First-principles data

With r²SCAN+rVV10 with HSE06 band edges, we obtain for cubic AlP(110) contacted by hexagonal WN(10-10) (remark: this method failed a lab check: a barrier's change between two metals on one substrate) an n-type Schottky barrier of 0.61 eV and a p-type Schottky barrier of 1.66 eV.
With DFT (r2SCAN), we obtain for Dy4PdGa12 in Im-3m (remark: metallic, and in good metals electrons carry most of the heat) a B/G of 1.46, a longitudinal sound velocity of 4.47 km/s, a vt of 2.67 km/s, a mean sound velocity vm of 2.96 km/s, a Debye temp. of 333 K and a minimum lattice thermal conductivity of 0.78 W m⁻¹ K⁻¹.
With r²SCAN with HSE06 band edges, we obtain for Li on Sr's site in Sr2Ge3O8 in C2/m (in the growth that favours it most) an E_form (EF at midgap) of 0.44 eV.
Calculations on Zr6SiSb2 in P-62m with r²SCAN+SOC yield a density of states N(E) averaged over approximately EF ± 0.2 eV of 0.379 states/eV per atom.
Calculations on Pd3B2 in Pmn21 with PET-MAD, harmonic, on a structure that the potential relaxed and DFT didn't yield a lowest zone-center optical phonon frequency (MLIP, imaginary shown as negative) of 11 cm⁻¹, a highest Γ-point phonon frequency without LO-TO splitting (machine-learning potential) of 1434 cm⁻¹, a lowest phonon frequency at cell-doubling wavevectors from a machine-learning potential (negative if imaginary) of 5 cm⁻¹, a wavenumber of the largest imaginary mode from a machine-learned force field (written as negative, 0 if absent) of 0 cm⁻¹, a maximum phonon frequency (machine-learning potential) of 1434 cm⁻¹ and a mean phonon frequency ⟨ω⟩ (MLIP) of 291 cm⁻¹.
With hybrid DFT (HSE06), we obtain for ordered MoTe0.5Se1.5 in P3m1 a computed lowest direct bandgap of 1.35 eV, a computed E_gap with SO coupling of 1.05 eV and a computed smallest same-k valence-to-conduction gap with SOC of 1.19 eV. Experimentally, MoTe0.5Se1.5 (alloy, P63/mmc) has an optical gap of 1.42 eV (1 layer, photoluminescence peak).
Calculations on InAsO4 in Cmcm with DFT (r2SCAN) yield an As–O nearest-neighbor distance of 1.66 Å and an In–O nearest-neighbor distance of 2.09 Å.
With HSE12s+SOC, we obtain for TaIr3Al2 in P4/mmm (under 5 GPa pressure) a computed E_gap of 0.00 eV.
Calculations on CsRb2AgF4 in Cmcm with DFT (r2SCAN) yield a density of states effective mass for electrons of 0.61 m_e, a conduction band effective density of states Nc at room temperature of 1.2e+19 cm^-3, an E_CB2 − E_CB1 of 0.33 eV, a hole effective mass of 4.8 m_e, a hole DOS effective mass of 14 m_e and an effective DOS Nv (T = 300 K) of 1.3e+21 cm^-3.
With DFT (r2SCAN), we obtain for Ba2Pt5Ag5 in Pmmm a real dielectric function ε1(633 nm) of 0.81 and an absorptive part ε2 of the complex permittivity for 633 nm light of 23.
With DFT-LDA, we obtain for stannite Cu2HgGeS4 in I-42m (under +1.12% shear between [001] and [110]) a computed E_gap of 0.00 eV. In the lab, unstrained Cu2HgGeS4 (high-temperature orthorhombic, Pmn21) shows a band gap of 1.6 eV.
Calculations on TiIrZn2 in F-43m with hybrid DFT (HSE06) yield a density of states N(E) averaged over approximately EF ± 0.2 eV of 0.595 states/eV per atom and an average vF of 4.176 10⁵ m/s.
With DFT (r2SCAN), we obtain for Zr2Mn2C3 in C2/m a net spin moment of 0.00 μ_B/atom.
Calculations on Ba2AlSnTe5 in Cmc21 with r²SCAN+rVV10 yield a Drude plasma frequency of 1.61 eV, a vF,rms of 3.28 ×10⁵ m/s, a λ × ρ0 of 66.4 ×10⁻¹⁶ Ω m², a ħω_p,min of 0.65 eV, a maximum plasma frequency of 2.01 eV and a ρλ product along the best axis of 41.3 ×10⁻¹⁶ Ω m².
With DFT (r2SCAN), we obtain for Sc2Pd2Al in Immm an interband imaginary permittivity ε″ at 0.5 eV of 54, an interband imaginary permittivity ε″ at 0.75 eV of 36, an interband imaginary permittivity ε″ at 1 eV of 26, an interband imaginary permittivity ε″ at 1.25 eV of 21, an interband imaginary permittivity ε″ at 1.5 eV of 19 and an interband imaginary permittivity ε″ at 2 eV of 11.
With r²SCAN with HSE06's shift, we obtain for amorphous Sb41As27Te32 (remark: a learned potential made the glass; this method failed a lab check: Tauc gap, between like materials) a computed Tauc-plot optical bandgap of 0.396 eV.
With DFT (r2SCAN), we obtain for ScCrPoO6 in P-31c a cell volume per atom of 11.8 Å³/atom.
With DFT (r2SCAN), we obtain for TiFePt3 in C2/c a Fe–Pt nearest-neighbor distance of 2.65 Å, a Ti–Pt nearest-neighbor distance of 2.66 Å and a distance between nearest platinum atoms of 2.75 Å.
With DFT (r2SCAN), we obtain for Y2IrCuGa4 in Amm2 a principal component of the electric field gradient at the copper site of 2.85 ×10²¹ V/m², a Cu quadrupolar asymmetry parameter ηQ of 0.28, an absolute value of the nuclear quadrupole coupling constant of copper of 15.2 MHz and a highest Cu NQR frequency of 7.69 MHz.
With RPA@r²SCAN, we obtain for B19 WIr (remark: doubtful: it includes the strain energy of another functional's geometry) a heat of formation of -0.33 eV per atom.
Calculations on Ba2FeAs2O6 in C2/m with r²SCAN+U yield an energy above hull (E_hull) of 111 meV/atom and a ρ of 4.80 g/cm3.
Calculations on Ba2CaBiO6 in Fm-3m with DFT (r2SCAN) yield a net magnetization of 0.072 T and an electron spin polarisation at εF of -100 %.
Calculations on RbBaTaS4 in Pnma with r²SCAN+rVV10 yield an average Rb Bader charge of 0.84 e, an average Ba Bader charge of 1.54 e, an average Ta Bader charge of 2.05 e and an average S Bader charge of -1.11 e.
Calculations on Pd2Cu3 in P4/mmm with DFT (r2SCAN) yield a net spin moment of 0.00 μ_B/atom.